Q: What does ensemble Monte Carlo (on r²SCAN's valleys corrected by HSE06) give for Zn2SiO5 in Imm2?
A: The MC-simulated electron mobility μn along the applied field is 70 cm²/(V s), the average electron energy at 300 kV/cm is 0.078 eV, the transient electron drift velocity averaged over the initial 50 nm at 300 kV/cm is 1.095 10⁷ cm/s and the drift velocity of electrons in an electric field of 300 kV/cm is 1.12 10⁷ cm/s.

Q: What does PBEsol+DMFT give for D019 Mn3Ge?
A: The largest local d moment surviving at long times in the paramagnet is 3.079 μB and the highest instantaneous on-site magnetic moment of the d electrons is 3.366 μB.

Task: estimate the r2SCAN meta-GGA result for the (010) surface of DyAgSe2 in P2_12_12_1 (outermost layer Se, subsurface Se and DyAg) (remark: 4f levels left out).
Answer: scalar surface stress ½ Tr f (positive if tensile) -0.1 N/m

Task: estimate the r2SCAN meta-GGA result for Pd7As2Te in I4/mmm.
Answer: Pd–As nearest-neighbor distance 2.47 angstrom, nearest-neighbour Pd–Pd distance 2.89 angstrom and Pd–Te nearest-neighbor distance 2.91 angstrom

Task: estimate the HSE06 + spin-orbit coupling result for La3Si3Cl2 in C2/m.
Answer: intrinsic electrical conductivity in the most conductive direction divided by the relaxation time at room temperature 200 ×10¹⁸ per Ω m s, intrinsic electrical conductivity in the most conductive direction divided by the relaxation time at 600 K 200 ×10¹⁸ per Ω m s, intrinsic electrical conductivity in the most conductive direction divided by the relaxation time at 900 K 200 ×10¹⁸ per Ω m s, σ2/τ (undoped, 300 K) 44 ×10¹⁸ per Ω m s, σ2/τ (undoped, 600 K) 44 ×10¹⁸ per Ω m s and σ2/τ (undoped, 900 K) 44 ×10¹⁸ per Ω m s

Task: estimate the optB88-vdW result for ZnSiSb2 in I-42d (+0.5% biaxial strain in the (100) plane).
Answer: strain energy 0.328 meV/atom and mean in-plane stress σ∥ (positive = tensile) 0.391 GPa

Q: What does r2SCAN meta-GGA give for ThFeAsN in P4/nmm?
A: The rms vibrational amplitude of thorium in a direction perpendicular to c at 298 K is 0.067 angstrom, the root-mean-square displacement of iron along the c axis at 298 K is 0.096 angstrom, the rms vibrational amplitude of iron in a direction perpendicular to c at 298 K is 0.093 angstrom, the root-mean-square displacement of arsenic along the c axis at 298 K is 0.094 angstrom and the rms vibrational amplitude of arsenic in a direction perpendicular to c at 298 K is 0.088 angstrom.

Task: estimate the r2SCAN meta-GGA result for MAB phase Mn2AlB2 in Cmmm.
Answer: G-modulus 140 GPa and Young's modulus (Y) 314 GPa
In experiments on it, the shear modulus is 102 GPa (with 9 to 12 vol% of impurity phases, at 300 K, by resonant ultrasound spectroscopy, on a polycrystal) and the Young's modulus is 243 GPa (with 9 to 12 vol% of impurity phases, at 300 K, by resonant ultrasound spectroscopy, on a polycrystal).

Q: What does r2SCAN meta-GGA give for SmAuAs2 in Cmce?
A: The samarium 5d density of states at the Fermi energy per eV per samarium atom is 0.10, the gold 5d density of states at the Fermi energy per eV per gold atom is 0.041, the arsenic 4s density of states at the Fermi energy per eV per arsenic atom is 0.019 and the arsenic 4p density of states at the Fermi energy per eV per arsenic atom is 0.19.

Task: estimate the r²SCAN+U result for CrPaOsO6 in P-31c.
Answer: saturation magnetization 0.11 T

Q: What does r²SCAN+rVV10 give for Rb3UNp2Se6 in C2/m?
A: The valence-band effective DOS at room temperature is 5.9e+19 per cm³, the valence-band separation Ev1 − Ev2 within the VBM spin channel is 0.04 eV and the energy distance to the opposite-spin VBM is 2.23 eV.

Q: What does r2SCAN meta-GGA give for LaYMg in I4mm?
A: The ε2 at 0.5 eV excluding the intraband (Drude) term is 68, the ε2 at 0.75 eV excluding the intraband (Drude) term is 60, the ε2 at 1 eV excluding the intraband (Drude) term is 42, the ε2 at 1.25 eV excluding the intraband (Drude) term is 24, the ε2 at 1.5 eV excluding the intraband (Drude) term is 27 and the ε2 at 2 eV excluding the intraband (Drude) term is 21.

Task: estimate the r2SCAN meta-GGA result for Ag4BiF8 in R-3m.
Answer: magnetic ordering (Curie) temperature 56 K, mean-field ordering temperature 217 K, Weiss temperature θW 98 K and magnon band width 1820 meV

Task: estimate the r²SCAN+rVV10 result for cubic YPt3(111) with a hexagonal Ta2GaC(0001) overlayer.
Answer: work of separation per unit area 4.68 J/m2, minimum interfacial distance 2.54 angstrom and interfacial contact potential 0.59 eV

Task: estimate the r2SCAN meta-GGA result for MgIrZn in Imma.
Answer: G-modulus 60.7 GPa, Young's modulus (Y) 159 GPa, Poisson coefficient 0.31, theoretical density 9.96 g/cc and bulk modulus under hydrostatic loading 138 GPa

Task: estimate the HSE06 hybrid DFT result for KLiMnS2 in I-4m2.
Answer: calculated bandgap 3.49 eV